Al0.9Sn0.1O0.94N0.4/GaN gate stack by r2SCAN with hybrid band edges (remark: a learned potential made the glass) → valence band offset of GaN with respect to Al0.9Sn0.1O0.94N0.4 0.566 eV
orthorhombic HfTi5Ga6 (Immm) by DFT-r2SCAN → E_form -0.50 eV/atom
orthorhombic bismuthyl iodate (Pca21), substitutional sulfur impurity at the oxygen site, site 4a at 0.15 0.7 0.23, in equilibrium with the phases into which the crystal would decompose by r2SCAN+rVV10 with HSE06 band edges (remark: further charges may be stable) → E_form (EF at midgap) 8.34 eV
MnCoP6 (C2/m) by DFT-r2SCAN → density of states at the Fermi energy 0.30 per eV per atom
Im-3m W(110) on Pca21 Bi2MoO6(100) by r2SCAN+rVV10 with HSE06 band edges (remark: this method failed a lab check: a barrier's change between two metals on one substrate) → ΦBn 0.223 eV, ΦBp 2.82 eV
orthorhombic RbAlSe2 (Fddd) by r2SCAN+rVV10 → rms vibrational amplitude of Se in the a direction at 298 K 0.130 Å, rms displacement of Se along the b axis at 298 K 0.163 Å, rms vibrational amplitude of selenium in the c direction at 298 K 0.157 Å
tetragonal Cu2VSe4 (P-42m) by r2SCAN+rVV10 → Drude plasma energy ħΩ_p 2.17 eV, rms Fermi velocity ⟨v_F²⟩^(1/2) 2.29 ×10⁵ m/s, ρ·λ 27.0 ×10⁻¹⁶ Ω m², minimum plasma energy ħω_p 1.91 eV, largest principal value of ωp 2.29 eV, ρλ along the most favorable axis 26.7 ×10⁻¹⁶ Ω m²
tetragonal La2Ce2H9 (I4/mmm) by DFT-r2SCAN → cerium 4f occupation number per atom 1.2, centre of gravity of the occupied Ce 4f states with respect to the Fermi energy -0.28 eV, hydrogen 1s occupation number per atom 1.1, centre of gravity of the occupied H 1s states with respect to the Fermi energy -4.32 eV
tetragonal ferrous chromite (I41/amd) by r2SCAN+U shifted to the HSE06 gap → theoretical offset of the absorption onset above the band gap 0.01 eV, threshold energy for direct absorption of 10 per micrometer 3.27 eV, absorption coefficient at 589 nm from direct transitions 0.00 per μm, ideal solar cell efficiency for a 0.5 μm thick absorber with direct absorption only 8.0 %
monoclinic Tl6I5F (C2/m) by r2SCAN+rVV10 → Vzz at the F nucleus 1.80 ×10²¹ V/m², EFG asymmetry (F) 0.03
tetragonal Ca2Rh3IrSb4 (P-4m2) by DFT-r2SCAN → C11 131 GPa, C12 72.8 GPa, C13 103 GPa, C33 170 GPa, C44 32.2 GPa
monoclinic C18H14N2O (C2/c) by r2SCAN+rVV10 → E_form 0.00 eV/atom
tetragonal YbTcIrSi2 (I-4m2) by DFT-r2SCAN → volume per atom 16.8 Å^3/atom
trigonal LaPdSbO6 (P312), substitutional zirconium impurity at the lanthanum site, in equilibrium with the phases into which the crystal would decompose by r2SCAN with HSE06 band edges (remark: further charges may be stable) → defect formation energy ΔHD,q (q = 0, EF = EV) 2.36 eV
CaAcInBr6 (P-31c) by r2SCAN+rVV10 → energy above the hull (EAH) 93 meV/atom, cohesive energy 3.86 eV/atom, density 4.18 g/cm^3, formation energy with SOC -1.897 eV/atom
Cs2N3I (P4/mbm) by DFT-r2SCAN → E_form -0.80 eV/atom
YBO3 (R-3c) by DFT-r2SCAN → mean surface energy of the equilibrium morphology 0.98 J/m², area fraction of the dominant facet family in the Wulff shape 77 %, Wulff shape flatness 1.26, elongation of the Wulff polyhedron 1, ECS sphericity 0.87, nanoparticle formation energy (size 5 nm) -3.244 eV/atom
monoclinic La2Mn2Ge2C (C2/m) by DFT-r2SCAN → C11 173 GPa, C12 33.2 GPa, C13 32.1 GPa, C22 169 GPa, C23 69.8 GPa, C33 129 GPa
Ti4FeCo (P4/mmm) by DFT-r2SCAN → titanium 3d occupation number per atom 3.0, centre of gravity of the occupied Ti 3d states with respect to the Fermi energy -1.48 eV, iron 3d occupation number per atom 7.0, centre of gravity of the occupied Fe 3d states with respect to the Fermi energy -1.78 eV, cobalt 3d occupation number per atom 7.8, centre of gravity of the occupied Co 3d states with respect to the Fermi energy -2.43 eV
orthorhombic AuGeTe (Pca21) by r2SCAN+rVV10 → density 9.49 g/cm^3, energy relative to competing phases 24 meV/atom, cohesive energy 3.49 eV/atom, DOS at the Fermi level 0.47 per eV per atom
Y5InAl2 (I4/mcm) by DFT-r2SCAN → shortest Al–Al distance 2.71 Å, shortest Y–Al bond length 3.11 Å, shortest Y–In bond length 3.30 Å
hexagonal Sr3(BO3)P (P63/mmc), substitutional nitrogen impurity at the oxygen site by r2SCAN with HSE06 band edges (remark: further charges may be stable) → acceptor ionization energy (0/−1) 1.07 eV, (0/−1) defect level below the bottom of the conduction band 1.84 eV
spinel MnFe2O4 (Fd-3m) by vdW-DF3-opt2 → net spin moment 0.71 μ_B/atom [measured: saturation moment per atom = 0.714 μB (extrapolated to 0 K)]
orthorhombic copper silver sulfide (Cmcm) by DFT-r2SCAN → shear modulus G 16.5 GPa, E 44.7 GPa, Poisson's ratio ν 0.35, density 6.14 g/cm^3, B 44.6 GPa, universal anisotropy index A^U 2.1 [measured: density = 6.33 g/cm³ (stromeyerite, calculated from X-ray cell)]
hexagonal ScLuO3 (P-6m2) by DFT-r2SCAN → lowest zone-centre optic mode frequency (negative when imaginary) 143.9 1/cm, mean electronic dielectric constant ε∞ 3.571, n∞ (orientational average) 1.890, optical birefringence (extraordinary minus ordinary) 0.284
monoclinic dichromium pentafluoride (C2/c) by DFT-HSE06 → theoretical bandgap 2.62 eV
bcc sulfur(VI) fluoride by DFT-HSE06 → theoretical bandgap 9.08 eV
tetragonal MoPt9In2 (P4/mmm) by BEEF-vdW → near-Fermi-level density of states (DOS, window half-width ≈ 0.4 eV) 0.634 states/eV per atom
hexagonal Mn2ZnC (P63/mmc) by DFT-r2SCAN → Im ε_inter at ħω = 3 eV 14, Im ε_inter at ħω = 5 eV 11
tetragonal ZrTi2Cu (P4/mmm) by DFT-r2SCAN → bare conduction-electron plasma energy Ep 2.98 eV, minimum unscreened plasma energy over polarizations 2.31 eV, lowest plasmon energy ħω_pl 15.83 eV, quasi-static Q_LSPR (−ε1/ε2) at 633 nm 0.17, solar absorptance αs (opaque) 37 %, visible transmittance T_vis at a film thickness of 10 nm 21 %
tetragonal MnCoGa2 (P4/mmm) by DFT-r2SCAN → μ0M 0.59 T, spin polarization at the Fermi level -14 % [measured: MnCoGa2 (Fm-3m): saturation moment per atom = 0.335 μB (5 K, magnetometry)]
hexagonal calcium hydroxide chloride (P63mc), interstitial calcium, in the growth that favours it most by r2SCAN with HSE06 band edges (remark: further charges may be stable) → defect formation energy ΔHD,q (q = +2, EF = EV) -4.62 eV, defect formation energy ΔHD,q (q = 0, EF = EV) 4.17 eV